Computed values

formula  space group  system  experiment  functional  remark  top zone-centre optical mode [cm-1]
Cu(OH)F  P21/c, monoclinic  -  -  r²SCAN+rVV10  without LO-TO splitting  3167
BiAlPAs  Cc, monoclinic  -  -  HSE06  without LO-TO splitting  419
SrCa2LaNi  P4/mmm, tetragonal  -  -  SevenNet-l3i5 (machine-learned potential)  without LO-TO splitting  176
ordered Sr0.75Ca0.25Se2  P2, monoclinic  uniaxial strain ∥ [001]: +2.4%  -  PET-MAD-S 1.6+D3(BJ) (machine-learned potential)  without LO-TO splitting  255
Y3Pd2Zn  P4/mmm, tetragonal  -  -  PET-OMat-S (machine-learned potential)  without LO-TO splitting  163
InTe  P-3m1, trigonal  -  -  HSE06+D3  without LO-TO splitting  207
BSb  P42/mnm, tetragonal  -  -  r²SCAN  without LO-TO splitting  664
Ca3Te2Se  Immm, orthorhombic  -  -  vdW-DF2  without LO-TO splitting  181
Li3AuO3  P42/mnm, tetragonal  -  -  r²SCAN  without LO-TO splitting  651
1:2 ordered perovskite Ba3MgNb2O9  -  -  highest zone-centre phonon 789 cm⁻¹ (Raman spectroscopy)  r²SCAN  without LO-TO splitting  786
La10Bi8O27  P1, triclinic  -  -  r²SCAN  without LO-TO splitting  692
SrPt(BO3)2  R-3, rhombohedral  -  -  r²SCAN  without LO-TO splitting  1276
NbCo3Al2  P4/mmm, tetragonal  at a pressure of 20 GPa  -  HSE06  without LO-TO splitting  450
SrCaO2  R-3m  -  -  r²SCAN  without LO-TO splitting  457
Sr(BrO3)2  Cc, monoclinic  -  -  r²SCAN  without LO-TO splitting  850
SrMgNiF6  P-31c, trigonal  -  -  r²SCAN+U  without LO-TO splitting  533
MgLu2S3  P-3m1, trigonal  -  -  PET-OMat-S (machine-learned potential)  without LO-TO splitting  339
half-Heusler LuNiBi  -  -  -  r²SCAN  without LO-TO splitting  177
Mg2Nb2O7  C2/m, monoclinic  -  -  MACE-MPA-0 (machine-learned potential)  without LO-TO splitting  830
Cs3Bi  Fm-3m, cubic  -  -  r²SCAN+rVV10  without LO-TO splitting  67
Co4LiIn3  P4/mmm, tetragonal  -  -  PBEsol  without LO-TO splitting  494
Sn2TiS2Se4  P-3m1, trigonal  +3% biaxial strain parallel to (0001)  -  MACE-MPA-0+D3(BJ) (machine-learned potential)  without LO-TO splitting  267
La2Rh4CuBi3  P-4m2, tetragonal  -  -  PBEsol  without LO-TO splitting  209
Al2NP  Pmma, orthorhombic  -  -  PET-MAD-S 1.6+D3(BJ) (machine-learned potential)  without LO-TO splitting  770